Computed values

Q: What does r2SCAN meta-GGA give for orthorhombic magnesium dititanate in Cmc2<sub>1</sub>?
A: The average on-site force constant of Mg is 193 N/m, the average on-site force constant of Ti is 350 N/m and the average on-site force constant of O is 223 N/m.

Q: What does r²SCAN+D3(BJ) give for monoclinic seleninyl fluoride in P2<sub>1</sub>/m (at p = 1 GPa)?
A: The frequency of the lowest Γ-point optical mode (negative values denote imaginary frequencies) is 67.88 cm^-1.

Q: What does HSEsol give for HgSb2 in P-3m1?
A: The density of electronic states g(E) within roughly 0.4 eV on either side of the Fermi level is 0.288 states/eV per atom.

Q: What does r2SCAN meta-GGA give for zinc metasilicate ilmenite?
A: The oxygen electric field gradient (V<sub>zz</sub>) is -6.17 ×10²¹ V/m², the η<sub>Q</sub>(O) is 0.31, the O quadrupolar coupling constant C<sub>Q</sub> (absolute value) is 3.82 MHz and the highest nuclear quadrupole resonance frequency of oxygen is 1.12 MHz.

Task: estimate the r2SCAN meta-GGA result for orthorhombic ZrTiBi in Cmcm.
Answer: Bi 6p electron count per atom (filled states) 3.6 and E<sub>F</sub>-referenced center of mass of the occupied Bi 6p partial DOS -3.67 eV

Q: What does rev-vdW-DF2 give for B6P in R-3m?
A: The heat of formation is -0.30 eV per atom.
Measurements on B6P (R-3m) find a formation enthalpy of -129.7 kJ/mol, or -0.19204 eV/atom (298 K, from white phosphorus; uncertainty up to 25 kcal/mol; assumed Debye temperature used, vapour equilibrium).

Q: What does GGA-PBEsol give for chalcostibite CuSbS2 in Pnma?
A: The frequency of the lowest Γ-point optical mode (negative values denote imaginary frequencies) is 30.78 cm^-1, the average κ<sub>L</sub> at 300 K is 3.332 W/mK and the direction-averaged lattice contribution to the thermal conductivity at 300 K with every element isotopically pure is 3.345 W/mK.
Experimentally, CuSbS2 (Pnma) has a thermal conductivity of 1.5 W/(m K) (300 K).

Q: What does HSE06 hybrid DFT give for zincblende magnesium selenide?
A: The theoretical minimum direct energy gap is 3.68 eV.
As measured, MgSe (F-43m) has a band gap of 4.05 eV (zinc blende, 300 K).

Q: What does r2SCAN meta-GGA give for monoclinic calcium pyroniobate in C2/m?
A: The Fröhlich α (electrons) is 6.03 and the mean LO phonon frequency ω<sub>LO</sub> is 70 meV.

Task: estimate the r2SCAN meta-GGA result for monoclinic La<sub>3</sub>Ga<sub>2</sub>Ge<sub>2</sub> in C2/m.
Answer: gallium electric field gradient (V<sub>zz</sub>) -1.37 ×10²¹ V/m², η<sub>Q</sub>(Ga) 0.36, Ga quadrupolar coupling constant C<sub>Q</sub> (absolute value) 5.65 MHz, highest nuclear quadrupole resonance frequency of gallium 2.89 MHz, germanium electric field gradient (V<sub>zz</sub>) 3.43 ×10²¹ V/m² and η<sub>Q</sub>(Ge) 0.99

Task: estimate the r²SCAN+rVV10 result for P-6m2 MoP(10-10) on Fm-3m BaTe(100).
Answer: minimum interfacial distance 2.70 Å and interfacial dipole energy 1.71 eV

Q: What does r2SCAN meta-GGA give for cubic Sr<sub>6</sub>Ag<sub>16</sub>N in Im-3m?
A: The interband ε<sub>2</sub> at 0.5 eV is 101, the interband ε<sub>2</sub> at 0.75 eV is 45, the interband ε<sub>2</sub> at 1 eV is 32, the interband ε<sub>2</sub> at 1.25 eV is 26, the interband ε<sub>2</sub> at 1.5 eV is 16 and the interband ε<sub>2</sub> at 2 eV is 10.

Task: estimate the HSE06 hybrid DFT result for Au substituting for Ni in CuNiP in F-43m (1 in 8) (remark: doubtful: it includes the strain energy of another functional's geometry).
Answer: substitution energy E<sub>sub</sub> 1.32 eV

Q: What does r2SCAN meta-GGA give for Cr2CoRu in Pmmm?
A: The interband ε<sub>2</sub> at 0.5 eV is 71, the interband ε<sub>2</sub> at 0.75 eV is 42, the interband ε<sub>2</sub> at 1 eV is 26, the interband ε<sub>2</sub> at 1.25 eV is 26, the interband ε<sub>2</sub> at 1.5 eV is 30 and the interband ε<sub>2</sub> at 2 eV is 33.

Task: estimate the r2SCAN meta-GGA result for YCuW2O8 in P-1.
Answer: wavenumber of the most intense infrared band 794 cm^-1, IR intensity of the most intense mode 2738 km/mol, total IR intensity 11313 km/mol and max. polar LO freq. 917 cm^-1

Q: What does r2SCAN meta-GGA give for tetragonal LaNiGaN in P4/nmm?
A: The heat of formation is -0.92 eV per atom.

Q: What does r²SCAN with HSE06 band edges give for Y<sub>Po</sub> in cubic polonium dioxide in Fm-3m (remark: further charges may be stable)?
A: The (3+/-) CTL above the VBM is 0.48 eV and the (3+/-) CTL below the CBM is 2.10 eV.

Task: estimate the r²SCAN with HSE06 band edges result for N<sub>S</sub> in CuAu-ordered copper indium sulfide in P-4m2.
Answer: number of unpaired electrons (q = 0) 1 and number of unpaired electrons (q = -1) 0.00

Q: What does HSE06 hybrid DFT give for Sn<sub>Si</sub> in amorphous Si–O (33.3 at.% Si and 66.7 at.% O) (site average) (remark: this method missed its lab check; a learned potential made the glass; HSE06 spreads holes too much in silica)?
A: The E<sub>t</sub> − E<sub>V</sub>, vertical transition -2 → -1 is 4.30 eV and the vertical (Franck–Condon) -2 → -1 transition level below the CBM is 3.20 eV.

Task: estimate the r2SCAN meta-GGA result for LiRbK2OI2 in I4mm.
Answer: heat of formation -1.57 eV per atom

Q: What does r²SCAN+rVV10 give for monoclinic Na<sub>3</sub>Ac<sub>2</sub>PuSe<sub>6</sub> in C2/m?
A: The first-neighbor distance r(Pu–Se) is 2.96 Å, the first-neighbor distance r(Na–Se) is 3.04 Å and the first-neighbor distance r(Ac–Se) is 3.08 Å.

Q: What does PBEsol+DMFT at 600 K with a fixed double counting give for tetragonal RbNiAs in P4/nmm (double counting: fixed, bands: pbesol, kelvin: 600)?
A: The proportion of states on the magnetic ions at the poorer edge of the DMFT band gap, defined as 0 if the gap is absent or set by a broad band is 0.00 %.

Task: estimate the r²SCAN+U+rVV10 result for orthorhombic Rb<sub>3</sub>Ti<sub>2</sub>Cl<sub>9</sub> in Cmc2<sub>1</sub>.
Answer: average volume per atom 26.9 Å3/atom

Task: estimate the BEEF-vdW result for cubic CaFe<sub>4</sub>Sb<sub>12</sub> in Im-3.
Answer: average volume per atom 23.4 Å3/atom